tetragonal BaZrN2 (space group P4/nmm), at a pressure of 8 GPa; DD-PBE0; computed electronic band gap 1.93 eV; vs experiment: BaZrN2 (P4/nmm) at ambient pressure: band gap 1.97 eV (polycrystal, optical absorption edge)